{"formula": "Li3FeN2", "sg": "Ibam", "xc": "HSE06 hybrid DFT", "calculated electronic band gap [eV]": 3.09}
{"formula": "PtBrCl", "sg": "P-1", "xc": "r2SCAN+rVV10", "formation energy [eV atom⁻¹]": -0.39}
{"formula": "ordered WS1.5Se0.5", "sg": "Pmc2_1", "case": "2D sheet, 2-layer slab", "xc": "PBE+D3(BJ)", "energy of cleavage [J/m²]": 0.59}
{"formula": "LiSbS2", "sg": "R-3m", "xc": "r2SCAN meta-GGA", "theoretical density [g/cc]": 3.92, "energy above the lowest-energy combination of other phases [meV per atom]": 60, "atomisation energy per atom [eV atom⁻¹]": 3.23}
{"formula": "RbHClF", "sg": "R3m", "xc": "GW (G0W0@r2SCAN)", "calculated electronic band gap [eV]": 8.80}
{"formula": "In2GaN3", "sg": "P-3m1", "case": "(0001) in-plane biaxial strain of +3%, no out-of-plane cell relaxation", "xc": "MACE-MPA-0 (machine-learned potential)", "remark": "without LO-TO splitting", "highest optical phonon frequency at Γ [cm^-1]": 469}
{"formula": "InGa2P3", "sg": "I-4m2", "xc": "HSE06@PBE", "calculated electronic band gap [eV]": 2.02}
{"formula": "LaCo2As2", "sg": "P4/nmm", "xc": "DFT (PBE)", "total magnetic moment per atom [μB/atom]": 0.15, "measured": "LaCo2As2 (I4/mmm): saturation moment per atom 0.2 μB (single crystal, 2 K, magnetization against field)"}
{"formula": "CrTeBr", "sg": "Pmmn", "xc": "r2SCAN+rVV10", "remark": "the magnetic order is undecided", "largest local moment [μB]": 3.06, "spontaneous magnetization [T]": 0.45, "modulus of the electron spin polarization P(E_F) [%]": 66, "energy by which FM order is favored over the best competing order [meV per magnetic atom]": 1}
{"formula": "K2NiPdF6", "sg": "P4/m", "case": "double counting: following, kelvin: 600", "xc": "PBEsol+DMFT at 600 K, paramagnetic", "DMFT bandgap E_g in the PM phase [eV]": 4.0, "DMFT long-time local moment along one axis in the paramagnetic state, maximum over sites [μB]": 1.9, "largest unscreened (instantaneous) local moment along one axis within DMFT [μB]": 1.95}
{"formula": "ordered CdAs0.5P1.5", "sg": "C2", "xc": "DFT-LDA", "formation energy [eV atom⁻¹]": -0.06}
{"formula": "CsCl-type ScRu", "case": "-3.6% axial strain in the [001] direction", "xc": "DFT (PBEsol)", "remark": "without LO-TO splitting", "highest optical phonon frequency at Γ [cm^-1]": 232}
{"formula": "cubic cobalt diselenide", "sg": "Pa-3", "xc": "DFT (PBEsol)", "cell volume per atom [A^3/atom]": 15.7, "measured": "volume 16.76 Å³/atom (diffraction)"}
{"formula": "GdMg", "sg": "P4/mmm", "xc": "r2SCAN meta-GGA", "largest local moment [μB]": 7.53, "spontaneous magnetization [T]": 0.00, "modulus of the electron spin polarization P(E_F) [%]": 0.0, "energy by which FM order is favored over the best competing order [meV per magnetic atom]": -11, "measured": "GdMg (Pm-3m): net moment 2.5 μB/atom (roughly, the net moment of a canted state, at a low temperature, by magnetisation measurements)"}
{"formula": "Ti2NbGa", "sg": "Cmcm", "xc": "r2SCAN meta-GGA", "energy above the lowest-energy combination of other phases [meV per atom]": -9}
{"formula": "delta′-niobium(III) nitride", "case": "(0001) biaxial strain, ε = +2%", "xc": "SevenNet-0 (machine-learned potential)", "min. optical phonon freq. at Γ (imag. as negative) [cm^-1]": 95.36}
{"formula": "Ca2Pd3Au", "sg": "R-3m", "xc": "r2SCAN meta-GGA", "formation energy [eV atom⁻¹]": -0.75}
{"formula": "Ru2ZnSi", "sg": "P4/mmm", "case": "Fe(Ru), Fe doping level: 25%", "xc": "r2SCAN meta-GGA", "electronic density of states near the Fermi level (within about 0.4 eV) [states/eV per atom]": 0.541, "degree of spin polarisation around E_F [%]": -42.24, "total magnetic moment per cell [μB]": 2.567, "max. atomic spin moment m_s [μB]": 2.290}
{"formula": "CuAl3", "sg": "R-3m", "xc": "PET-OMAD-S (machine-learned potential)", "min. optical phonon freq. at Γ (imag. as negative) [cm^-1]": 103.1}
{"formula": "RuRh3", "sg": "Pm-3m", "xc": "MACE-MPA-0 (machine-learned potential)", "formation energy [eV atom⁻¹]": 0.04}
{"formula": "GaAl3N4", "sg": "Pm", "case": "Mg substituting for Al (site 3 of 3), 1 in 12", "xc": "PET-OMat-S (machine-learned potential)", "energy of substitution [eV]": 2.44}
{"formula": "Th2Ti4H9", "sg": "R3", "xc": "r2SCAN meta-GGA", "calculated electronic band gap [eV]": 0.00}
{"formula": "Ba2OS", "sg": "P4/nmm", "xc": "rev-vdW-DF2", "theoretical density [g/cc]": 4.81, "energy above the lowest-energy combination of other phases [meV per atom]": 103}
{"formula": "C54-titanium disilicide", "case": "-0.75% axial strain in the [010] direction", "xc": "DFT (PBEsol)", "electron-phonon coupling strength λ": 0.268, "electronic mean free path ℓ at 300 K [nm]": 12.65}
{"formula": "BaCdAsF", "sg": "P4/nmm", "xc": "HSE06 hybrid DFT", "cell volume per atom [A^3/atom]": 23.6}
{"formula": "Cu2O (red copper oxide)", "sg": "Pn-3m", "case": "under an applied pressure of 20 GPa", "xc": "DFT (PBEsol)", "remark": "doubtful", "orientationally averaged electronic relative permittivity ε_r,∞": 13.63, "directionally averaged long-wavelength refractive index": 3.692, "measured": "Cu2O (cubic, Pn-3m) at ambient pressure: electronic permittivity 6.5; Cu2O (cuprite, Pn-3m) at ambient pressure: refractive index 2.848 (single crystal, at 589 nm)"}
{"formula": "fluorite-type SrCl2", "sg": "Fm-3m", "case": "+2% biaxial strain in the (001) plane", "xc": "DFT-LDA", "cell volume per atom [A^3/atom]": 27.2, "measured": "unstrained SrCl2 (Fm-3m): volume 28.30 Å³/atom (diffraction)"}
{"formula": "CsAu(IO3)4", "sg": "C2", "xc": "r2SCAN meta-GGA", "theoretical density [g/cc]": 5.31, "energy above the lowest-energy combination of other phases [meV per atom]": 9, "atomisation energy per atom [eV atom⁻¹]": 2.85}
{"formula": "FeGaO2(OH)2", "sg": "Fdd2", "xc": "r2SCAN+U", "formation energy [eV atom⁻¹]": -1.61}
{"formula": "AuI (aurous iodide)", "sg": "P4_2/ncm", "xc": "HSE06 hybrid DFT", "calculated minimum direct energy gap [eV]": 2.72}
{"formula": "Ti6In2N", "sg": "P-3m1", "xc": "r2SCAN meta-GGA", "total magnetic moment per atom [μB/atom]": 0.00}
{"formula": "ordered In0.25Al0.75As0.25Sb0.75", "sg": "R3m", "case": "Hg(In), substituted fraction x = 1/4", "xc": "r2SCAN+rVV10", "remark": "doubtful: it includes the strain energy of another functional's geometry", "energy of substitution [eV]": 0.79}